Calculated properties

[PBEsol+DMFT] cubic Zn₁₂Fe [Im3̄]: electronic specific heat coefficient = 25.78 mJ/(mol K²)
[r2SCAN, harmonic, at constant volume] tetragonal Co₃Mn₅ [P4/mmm]: constant-volume heat capacity at 298 K (r2SCAN, harmonic approximation) = 181.6 J/(mol K)
[r2SCAN+U] orthorhombic FeBaKO₃ [Cmce]: S_vib(50 K) = 19.2 J/(mol K), S_vib(100 K) = 58.8 J/(mol K), S_vib(200 K) = 124.8 J/(mol K), S_vib(298 K) = 172.8 J/(mol K), S_vib(600 K) = 268.2 J/(mol K), S_vib(1000 K) = 342.6 J/(mol K)
[r2SCAN meta-GGA] orthorhombic ordered Ba₀.₅Sr₁.₅Si [Pmc2₁]: S_vib(50 K) = 21.9 J/(mol K), S_vib(100 K) = 54.0 J/(mol K), S_vib(200 K) = 98.7 J/(mol K), S_vib(298 K) = 127.2 J/(mol K), S_vib(600 K) = 178.5 J/(mol K), S_vib(1000 K) = 216.6 J/(mol K)
[r2SCAN meta-GGA] monoclinic Nb₈TaTi₂ [C2/m]: E above hull = 29 meV per atom, cohesive energy (E_coh) = 6.23 eV/atom, electronic DOS g(EF) = 1.43 per eV per atom, γ_band = 37.1 mJ/(mol K²), ρ = 8.63 g cm⁻³, heat of formation with spin-orbit effects included = 0.027 eV/atom
[r2SCAN meta-GGA] PaMnFeP2 [I-4m2]: E above hull = 81 meV per atom, cohesive energy (E_coh) = 5.03 eV/atom, electronic DOS g(EF) = 0.40 per eV per atom, γ_band = 4.75 mJ/(mol K²), ρ = 9.59 g cm⁻³, heat of formation with spin-orbit effects included = -0.836 eV/atom
[r2SCAN meta-GGA] tetragonal Mn₂PrSi₂ [I4/mmm]: heat capacity at constant volume (50 K) = 25.5 J/(mol K), heat capacity at constant volume (100 K) = 66.0 J/(mol K), heat capacity at constant volume (200 K) = 102.0 J/(mol K), heat capacity at constant volume (298 K) = 113.5 J/(mol K), heat capacity at constant volume (600 K) = 121.5 J/(mol K), heat capacity at constant volume (1000 K) = 123.5 J/(mol K)
[r2SCAN meta-GGA] Cu3Sn with Ag on 15 of 30 Cu sites and Bi on 5 of 10 Sn sites (remark: it fails the test of stability): reaction volume change ΔV/V0 (elements → compound) = -6.95 %, enthalpy of formation = 0.0826 eV/atom, energy relative to the lowest-energy decomposition products = 0.095 eV/atom
[PBEsol+DMFT] rhombohedral Ni₃Pt₂ [R3̄m]: electronic specific heat coefficient = 62.45 mJ/(mol K²)
[PBEsol+DMFT] Al₄NiSc₂Si₂, (001) thin film, about 9 Å thick (on the ordered crystal's own axes), with Mg for the outermost Sc: electronic specific heat coefficient = 6.561 mJ/(mol K²)
[r2SCAN meta-GGA] monoclinic Cr₂CoSe₄ [C2/m]: S_vib(50 K) = 19.6 J/(mol K), S_vib(100 K) = 72.1 J/(mol K), S_vib(200 K) = 164.5 J/(mol K), S_vib(298 K) = 228.2 J/(mol K), S_vib(600 K) = 345.8 J/(mol K), S_vib(1000 K) = 434.0 J/(mol K)
[PBEsol+DMFT] cubic Pd₇Sb [Fm3̄m]: electronic specific heat coefficient = 19.296 mJ/(mol K²)
[r2SCAN, quasi-harmonic to first order, at constant pressure, with the electrons' part, if any] Ga6MoO12 [R-3]: heat capacity at constant pressure at 300 K (r2SCAN) = 365 J/(mol K)
[r2SCAN meta-GGA] cubic AlPdMgSc [F4̄3m]: E above hull = 97 meV per atom, cohesive energy (E_coh) = 3.95 eV/atom, electronic DOS g(EF) = 0.23 per eV per atom, γ_band = 2.12 mJ/(mol K²), ρ = 4.95 g cm⁻³
[PBEsol+DMFT] orthorhombic MoTa₃C₄ [Pmmm]: electronic specific heat coefficient = 8.176 mJ/(mol K²)
[r2SCAN meta-GGA] orthorhombic CuFeMg₄La₂ [Amm2]: E above hull = 108 meV per atom, cohesive energy (E_coh) = 2.94 eV/atom, electronic DOS g(EF) = 0.57 per eV per atom, γ_band = 10.64 mJ/(mol K²), ρ = 4.36 g cm⁻³
[r2SCAN+rVV10] LaAu2Bi [P63/mmc]: E above hull = 13 meV per atom, cohesive energy (E_coh) = 4.38 eV/atom, electronic DOS g(EF) = 0.24 per eV per atom, γ_band = 2.28 mJ/(mol K²), ρ = 12.37 g cm⁻³, heat of formation with spin-orbit effects included = -0.764 eV/atom
[r2SCAN meta-GGA] hexagonal diamond Si [P63/mmc]: mean linear thermal expansivity at 300 K = 2.571 ppm/K, average Grüneisen parameter at 300 K = 0.461, heat capacity Cp at 300 K = 19.78 J/(mol K), S(298.15 K) = 18.74 J/(mol K); vs experiment: Si (Fd-3m): linear thermal expansion coefficient 2.6 10⁻⁶/K (300 K), Grüneisen parameter 0.44 (298 K, heat capacity taken from Debye model, expansion and bulk modulus), heat capacity 19.9 J/(mol K) (300 K, listed as cv); Si (diamond, Fd-3m): standard entropy 18.8 J/(mol K) (298 K)
[r2SCAN meta-GGA] monoclinic In₃PdLa₆ [P2₁/m]: E above hull = 69 meV per atom, cohesive energy (E_coh) = 4.03 eV/atom, electronic DOS g(EF) = 0.82 per eV per atom, γ_band = 19.4 mJ/(mol K²), ρ = 6.97 g cm⁻³
[r2SCAN meta-GGA] Pt4Zn3Al [I4/mmm]: E above hull = 2 meV per atom, cohesive energy (E_coh) = 4.60 eV/atom, electronic DOS g(EF) = 0.19 per eV per atom, γ_band = 3.52 mJ/(mol K²), ρ = 14.69 g cm⁻³, heat of formation with spin-orbit effects included = -0.724 eV/atom
[r2SCAN meta-GGA] Au₂Pb: reaction volume change ΔV/V0 (elements → compound) = -2.11 %, enthalpy of formation = -17.88 kJ/mol, energy relative to the lowest-energy decomposition products = -6.0 kJ/mol
[r2SCAN meta-GGA] Cu6Sn5 with Pb on 3 of 10 Sn sites: reaction volume change ΔV/V0 (elements → compound) = -5.25 %, enthalpy of formation = 0.0196 eV/atom, energy relative to the lowest-energy decomposition products = 0.053 eV/atom
[r2SCAN meta-GGA] TiFeP [P21/m]: E above hull = 21 meV per atom, cohesive energy (E_coh) = 5.23 eV/atom, electronic DOS g(EF) = 0.49 per eV per atom, γ_band = 3.51 mJ/(mol K²), ρ = 5.95 g cm⁻³
[r2SCAN meta-GGA] hexagonal VHfB₄ [P6/mmm]: E above hull = 41 meV per atom, cohesive energy (E_coh) = 6.85 eV/atom, electronic DOS g(EF) = 0.30 per eV per atom, γ_band = 4.26 mJ/(mol K²), ρ = 8.56 g cm⁻³, heat of formation with spin-orbit effects included = -0.881 eV/atom